Simulation summary

Calculations on M'-YTaO4 (space group P2/c) (-1% biaxial strain in the (100) plane) with HSE06 yield a theoretical smallest direct gap of 6.122 eV. Experiment gives unstrained YTaO4 (C2/c) an optical gap of 5.0 eV (single crystal, absorption edge from Tauc plots of polarized transmittance). Calculations on a (0 1 0)-oriented surface of CuPd₆Fe₂ (space group Fmmm, no. 69) (10.9 Å thin film) with r2SCAN yield a surface energy of 1.5 J/m2. Calculations on KCs₄H₃F₂ (space group Immm, no. 71) with r²SCAN+rVV10 shifted to the HSE06 gap yield an onset of direct absorption at 1 per μm of 3.91 eV, a theoretical onset above band gap of 0.08 eV, an onset of direct absorption at 10 per μm of 4.42 eV, a direct absorption at 589 nm of 0.00 per μm and an efficiency of an ideal solar cell 0.5 μm thick by direct absorption of 0.1 %. With r2SCAN, we obtain for a random mixed crystal of TiHfCu (space group I4/mmm, no. 139) a volume of 17 Å³/atom. With r2SCAN, we obtain for AlInAg₂O₄ (space group P-3m1, no. 164) (calculated at 300 K) a lattice thermal conductivity within one 100 nm grain (a) of 10 W/(m K), a lattice thermal conductivity within one 100 nm grain (b) of 10 W/(m K) and a lattice thermal conductivity within one 100 nm grain (c) of 8.8 W/(m K). With HSE06, we obtain for Hf2TaVC4 (space group Cmmm) (on the lattice of Hf2TaNbC4) a theoretical band gap of 0.0 eV. With r2SCAN, we obtain for BeSrF₄ (space group P2₁/c, no. 14) a vibrational free energy (50 K) of 64 meV/atom, a vibrational free energy (100 K) of 61 meV/atom, a vibrational free energy (200 K) of 49 meV/atom, a vibrational free energy (298 K) of 29 meV/atom, a vibrational free energy (600 K) of -68 meV/atom and a vibrational free energy (1000 K) of -253 meV/atom. Calculations on BiBSe3O9 (space group P21/c) with r2SCAN yield an electron mass (along b) of 1.3 m_e, an electron mass (at 26° from the normal to the ab plane) of 2.8 m_e and an electron mass (at 15° from [10−1]) of 9.1 m_e. With HSE12s+SOC, we obtain for Cu₂SrTe₂ (space group I4/mmm, no. 139) ([100] axis strained uniaxially by +2.4%) a theoretical smallest direct gap of 1.213 eV, an energy relative to the unstrained cell of 3.693 meV/atom and a uniaxial stress, positive in tension of 1.953 GPa. Calculations on ZnSO₄·H₂O (space group C2/c, no. 15) with r2SCAN yield a strongest Raman line of 3287 cm-1, a strongest Raman line percent of area of 25, a strongest Raman line efficiency of 70 ×10⁻⁹ per cm per sr, a total Raman efficiency of 290 ×10⁻⁹ per cm per sr and a mean electronic permittivity of 2.67. With r2SCAN, we obtain for AmTaF7 (space group P21/m) a hole mass (along b) of 30 m_e. With r²SCAN+rVV10, we obtain for HfBaSe₃ (space group C2/c, no. 15) a hole mass (along b) of 0.33 m_e, a hole mass (at 11° from a) of 0.63 m_e and a hole mass (at 11° from the normal to the ab plane) of 1.6 m_e. With r²SCAN+rVV10, we obtain for TiK₂OSe₂ (space group C2/m, no. 12) (remark: elastically unstable) an elastic constant (C46) of -1.6 GPa. Calculations on SnInPmBr₆ (space group P-31c, no. 163) with r²SCAN+rVV10 yield a distance to the next valence band of 0.21 eV. Calculations on Cs4Br3Cl (space group Cmmm) with r²SCAN+rVV10 yield a mean electron effective mass of 0.39 m_e. With r²SCAN+rVV10, we obtain for Bi₄AuPd (space group I4/mcm, no. 140) an interband ε2 (0.5 eV) of 117, an interband ε2 (0.75 eV) of 87, an interband ε2 (1 eV) of 51, an interband ε2 (1.25 eV) of 45, an interband ε2 (1.5 eV) of 34 and an interband ε2 (2 eV) of 30. Calculations on Ga₅N₂PAs₂ (space group Imm2, no. 44) with PBEsol yield a density of states within about 0.2 eV of the Fermi level of 0.025 states/eV per atom. With HSE06, we obtain for AsSeI (space group P2₁/c, no. 14) (remark: it relaxed far from the starting structure) a lattice constant a of 9.932 Å, a lattice constant b of 4.335 Å, a lattice constant c of 14.330 Å and a cell angle β of 135.89 degrees. Calculations on Ga₄PdIr₃Ca₂ (space group P-4m2, no. 115) with r2SCAN yield a formation energy of -0.7 eV/atom. Calculations on ZnErRbTe₃ (space group Cmcm, no. 63) with r²SCAN and r²SCAN+rVV10 yield a highest polar longitudinal frequency of 198 cm-1. Calculations on a-HfO₂-Ta₂O₅-TeO₂ (41.8 mol% TeO₂ and 13 mol% Ta₂O₅, balance HfO₂) with r²SCAN+rVV10 (remark: a learned potential made the glass) yield a density of 7.294 g/cm³, a Young's modulus of 88.935 GPa, a mean coordination of the cations of 5.316, a mean bond length of 2.030 Å and a formation energy of -2.607 eV/atom. Calculations on MgTi2O4 (space group Fd-3m) with GFN1-xTB (tight binding) yield a volume of 9 Å³/atom. Calculations on YRbS₂ (space group P-3m1, no. 164) with r2SCAN (remark: without LO-TO splitting) yield a highest zone-center phonon frequency of 274 cm-1. Calculations on SnMgCu₂Te₄ (space group I-42m, no. 121) with r²SCAN+rVV10 and r²SCAN yield a strongest infrared line of 238 cm-1, a strongest infrared line's intensity of 474 km/mol, a total infrared intensity of 985 km/mol and a highest polar longitudinal frequency of 281 cm-1.